Measured properties

Al3Zr (D0_23, I4/mmm, Z = 4) | lab-measured | volume of the conventional unit cell 278.2 Å³
Na3P (P63/mmc, 8 atoms per cell, diffraction) | lab-measured | volume of the conventional unit cell 188.9 Å³
YbCo2 (MgCu2 type (C15), Fd-3m, 24 atoms per cell) | lab-measured | volume of the conventional unit cell 360.9 Å³
InZr3 (L1_2, Pm-3m, Z = 1) | lab-measured | volume of the conventional unit cell 88.72 Å³
BaCo2Ge2 (I4/mmm, Z = 2, X-ray diffraction) | lab-measured | volume of the conventional unit cell 196.6 Å³
Zn4B6SO12 (I-43m, Z = 2, 200 K, diffraction) | lab-measured | volume of the conventional unit cell 445.2 Å³
CoSn (B35, P6/mmm, 6 atoms per cell) | lab-measured | volume of the conventional unit cell 102.2 Å³
Np(BH4)4 (P42/nmc, 42 atoms per cell, single crystal, X-ray diffraction) | lab-measured | volume of the conventional unit cell 440.8 Å³
Ti3Au (A15, Pm-3n, Z = 2) | lab-measured | volume of the conventional unit cell 132.4 Å³
Ce4Si3S12 (rhombohedral, R3c, hexagonal axes, Z = 6) | lab-measured | volume of the conventional unit cell 2522 Å³
PdO2 (P42/mnm, 6 atoms per cell, powder) | lab-measured | volume of the conventional unit cell 62.32 Å³
CeO2 (fluorite type, Fm-3m, 12 atoms per cell) | lab-measured | volume of the conventional unit cell 158.3 Å³
OsP2 (Pnnm, Z = 2, single crystal, 120 K, single-crystal X-ray diffraction) | lab-measured | volume of the conventional unit cell 86.73 Å³
CaCu3Ge4O12 (Im-3, Z = 2, 295 K, powder X-ray diffraction) | lab-measured | volume of the conventional unit cell 374.6 Å³
SmFeO3 (Pnma, Z = 4, 296 K, diffraction) | lab-measured | volume of the conventional unit cell 232.7 Å³
K3Tc2Cl8 (P3121, Z = 3, diffraction) | lab-measured | volume of the conventional unit cell 1178 Å³
Th (fcc, Fm-3m, 4 atoms per cell) | lab-measured | volume of the conventional unit cell 131.1 Å³
GdNi2 (C15 Laves (MgCu2 type), Fd-3m, 24 atoms per cell) | lab-measured | volume of the conventional unit cell 373.2 Å³
Na2CrNiF7 (Imma, 44 atoms per cell, diffraction) | lab-measured | volume of the conventional unit cell 544.5 Å³
Tl4PbTe3 (tetragonal, I4/mcm, Z = 4) | lab-measured | volume of the conventional unit cell 1021 Å³
Ni3Al (Pm-3m, Z = 1) | lab-measured | volume of the conventional unit cell 45.12 Å³
Ca3Al2Ge3O12 (garnet, Ia-3d, 160 atoms per cell, X-ray diffraction) | lab-measured | volume of the conventional unit cell 1779 Å³
AlH2C2Br3N (P21/c, 36 atoms per cell, 123 K, diffraction) | lab-measured | volume of the conventional unit cell 736.8 Å³
SrLa2Al2O7 (Sr3Ti2O7 type, I4/mmm, Z = 2, powder) | lab-measured | volume of the conventional unit cell 288.2 Å³